First-principles data

We ran r²SCAN on MnLaSi (P4/nmm) (spin-restricted) and found that its E_form is -0.31 eV/atom.
We ran r²SCAN on MgPd4Au4 (I4/mmm) and found that its E_form is -0.30 eV/atom.
When AlCuPt₂ (P4mm) is calculated with PBEsol, the E_form is -0.46 eV/atom.
When CoSc₂ (I4/mcm) is calculated with PBEsol, the E_form is -0.26 eV/atom. In the lab, it shows a formation enthalpy of -80.2 kJ/mol (by direct synthesis calorimetry).
When Cd₅S₄Se (Imm2) is calculated with PBEsol, the E_form is -0.63 eV/atom.
When Tm₂ErRb₃Te₆ (C2/m) is calculated with r²SCAN+rVV10, the E_form is -1.62 eV/atom.
When CaGa2B2O7 (R32) is calculated with MS-PBEl (remark: doubtful: it includes the strain energy of another functional's geometry), the E_form is -2.31 eV/atom.
We ran r²SCAN+U on Ti₆BaO₁₂ (C2/m) and found that its E_form is -3.32 eV/atom.
We ran OFR2 on pyrite cobalt disulfide and found that its E_form is -0.49 eV/atom. Experimentally, it has a formation enthalpy of -153.2 kJ/mol (298 K).
When Ac₂PmTl₃Se₆ (C2/m) is calculated with r²SCAN+rVV10, the E_form is -1.62 eV/atom.
When MgScLa₂O (P4/mmm) is calculated with r²SCAN, the E_form is -1.32 eV/atom.
When Pt₂MoSe₃Te₃ (P3m1) is calculated with LDA, the E_form is -0.20 eV/atom.